First-principles data

- α-magnesium antimonide (Mg3Sb2): PET-OMAD-S (machine-learned potential) entropy at 298.15 K 185.60 J/(mol K); vs expt.: standard entropy 136.7 J/(mol K) (298 K)
- rock-salt cesium chloride (CsCl): PET-OMAD-S (machine-learned potential) average linear thermal expansion coefficient at 300 K 43.96 10⁻⁶/K, Grüneisen parameter at 300 K 1.883, constant-pressure heat capacity (Cp) at 300 K 52.90 J/(mol K), entropy at 298.15 K 105.60 J/(mol K); vs expt.: CsCl (CsCl type, Pm-3m): Grüneisen parameter 2.043 (286 K); CsCl (Pm-3m): heat capacity 52.44 J/(mol K) (298 K), standard entropy 101 J/(mol K) (298.15 K, evaluated compilation); CsCl (cubic, Pm-3m): linear thermal expansion coefficient 45 10⁻⁶/K
- ordered Sc0.25Al0.75N (space group #8): PET-OMAD-S (machine-learned potential) average linear thermal expansion coefficient at 300 K 3.338 10⁻⁶/K, Grüneisen parameter at 300 K 0.723, constant-pressure heat capacity (Cp) at 300 K 32.94 J/(mol K), entropy at 298.15 K 24.86 J/(mol K)
- AgAl3 (space group #139): PBEsol lowest optical-branch frequency at the BZ center (negative for an imaginary mode) 108.3 1/cm, average linear thermal expansion coefficient at 300 K 21.60 10⁻⁶/K, linear thermal expansion coefficient perpendicular to the c axis at 300 K 22.74 10⁻⁶/K, αc at 300 K 19.31 10⁻⁶/K, Grüneisen parameter at 300 K 2.492, constant-pressure heat capacity (Cp) at 300 K 98.84 J/(mol K)
- KLaO2 (space group #166): r2SCAN, quasi-harmonic to first order, at constant pressure Cp(300 K) from r2SCAN 91.6 J/(mol K)
- potassium tetrabromoplatinate (K2PtBr4) (space group #123): PET-OMAD-S (machine-learned potential) lowest optical-branch frequency at the BZ center (negative for an imaginary mode) 48.36 1/cm, average linear thermal expansion coefficient at 300 K 50.72 10⁻⁶/K, linear thermal expansion coefficient perpendicular to the c axis at 300 K 14.69 10⁻⁶/K, αc at 300 K 122.8 10⁻⁶/K, Grüneisen parameter at 300 K 1.450, constant-pressure heat capacity (Cp) at 300 K 181.16 J/(mol K)
- K2Mg2(CO3)3 (space group #194): r2SCAN+rVV10, harmonic, at constant volume isochoric heat capacity at 298 K from r2SCAN harmonic lattice dynamics 258 J/(mol K)
- AgCdBr3 (space group R3c), element: Ag: r2SCAN, harmonic, at constant volume isochoric heat capacity at 298 K from r2SCAN harmonic lattice dynamics 122.5 J/(mol K)
- sodium (Na) (space group #229), at 8 GPa: LDA average linear thermal expansion coefficient at 300 K 14.41 10⁻⁶/K, Grüneisen parameter at 300 K 0.834, constant-pressure heat capacity (Cp) at 300 K 24.39 J/(mol K), entropy at 298.15 K 37.79 J/(mol K); vs expt.: Na (Im-3m) at ambient pressure: linear thermal expansion coefficient 71 10⁻⁶/K (298 K, CRC Handbook value); Na (bcc, Im-3m) at ambient pressure: Grüneisen parameter 1.2, heat capacity 6.74 cal/(mol K) (293 K), standard entropy 51.3 J/(mol K) (298 K)
- distrontium silicide (Sr2Si) (space group #225), element: Sr: a learned potential, harmonic, at constant volume, on a structure that the potential relaxed and DFT didn't harmonic heat capacity at 298 K by a learned potential 72.0 J/(mol K)
- Li4CaSeS2 (space group #166): a learned potential, harmonic, at constant volume, on a structure that the potential relaxed and DFT didn't harmonic heat capacity at 298 K by a learned potential 172.0 J/(mol K)
- ferroelectric LN (LiNbO3) (space group #161), at 4 GPa: PBEsol lowest optical-branch frequency at the BZ center (negative for an imaginary mode) 157.8 1/cm, average linear thermal expansion coefficient at 300 K 9.548 10⁻⁶/K, Grüneisen parameter at 300 K 1.269, constant-pressure heat capacity (Cp) at 300 K 94.35 J/(mol K), entropy at 298.15 K 83.35 J/(mol K); vs expt.: LiNbO3 (R3c) at ambient pressure: linear thermal expansion coefficient 11.1 10⁻⁶/K (polycrystal, 293 K), heat capacity 94.5 J/(mol K) (300 K); LiNbO3 (hexagonal, R3c) at ambient pressure: standard entropy 85.4 J/(mol K) (298 K)